Task: estimate the GGA-PBEsol result for Y3ZnAl2 [P4/mmm].
Answer: C33 90.04 GPa, C44 66.52 GPa, ħω_p (directional average) 3.185 eV, basal-plane Drude plasma energy ħω_p 3.340 eV, c-axis Drude plasma frequency 2.848 eV and product of resistivity and electron mean free path, averaged over directions 21.75 10⁻¹⁶ Ω m²

Task: estimate the vdW-DF3-opt2 result for gamma′-trinickel aluminide [#221].
Answer: C33 259 GPa, C44 133 GPa and C66 133 GPa
When it is measured, the C44 is 125 GPa (L1_2, single crystal, 298 K).

Task: estimate the LDA result for magnetite (iron(II,III) oxide) [#227].
Answer: C33 216 GPa, C44 63.3 GPa and C66 63.3 GPa
Experimentally, Fe3O4 (Fd-3m) has a C44 of 97.1 GPa (magnetite, single crystal, 298 K).

Task: estimate the GGA-PBEsol result for tetragonal Cu6LaSi2 [#123].
Answer: C33 203.2 GPa, C44 83.84 GPa and Voigt-Reuss-Hill Poisson ratio ν_VRH 0.290

Task: estimate the GGA-PBEsol result for tetragonal GaN7Sc6 [#139].
Answer: C33 402.8 GPa, C44 162.5 GPa and Voigt-Reuss-Hill Poisson ratio ν_VRH 0.203

Q: What does r2SCAN+D4 give for calcite-type manganese carbonate?
A: The C33 is 128 GPa, the C44 is 43.5 GPa and the C66 is 62.9 GPa.
In the lab, it shows a C33 of 133 GPa (Brillouin scattering), a C44 of 44.5 GPa (Brillouin scattering) and a C66 of 66 GPa (Brillouin scattering).

Q: What does r2SCAN+D3 give for rock salt rubidium chloride?
A: The C33 is 44.8 GPa, the C44 is 4.5 GPa and the C66 is 4.5 GPa.
In the lab, RbCl (Fm-3m) shows a C44 of 4.68 GPa.

Task: estimate the optB88-vdW result for monoclinic CuMnO2 [#12].
Answer: C33 364 GPa, C44 29.2 GPa and C66 39.5 GPa

Task: estimate the HSE06+D3 result for half-Heusler titanium nickel tin.
Answer: C33 278 GPa, C44 82.5 GPa and C66 82.5 GPa

Q: What does GGA-PBEsol give for tetragonal Ge3Ni2Sc [#139]?
A: The C33 is 221.2 GPa, the C44 is 54.94 GPa, the Voigt-Reuss-Hill Poisson ratio ν_VRH is 0.316, the longitudinal acoustic velocity (polycrystalline average) is 5.348 km/s, the polycrystalline shear wave velocity is 2.776 km/s and the elastic-constant Debye temperature TD is 372.8 K.

Q: What does GGA-PBEsol give for hexagonal Ni3C (nickel carbide) [#182]?
A: The C33 is 326.5 GPa, the C44 is 106.7 GPa, the Voigt-Reuss-Hill Poisson ratio ν_VRH is 0.344, the longitudinal acoustic velocity (polycrystalline average) is 6.542 km/s, the polycrystalline shear wave velocity is 3.193 km/s and the elastic-constant Debye temperature TD is 505.0 K.

Q: What does rVV10 give for trigonal As2F2O6Ti [#147]?
A: The C33 is 33.72 GPa, the C44 is 15.14 GPa and the Voigt-Reuss-Hill Poisson ratio ν_VRH is 0.205.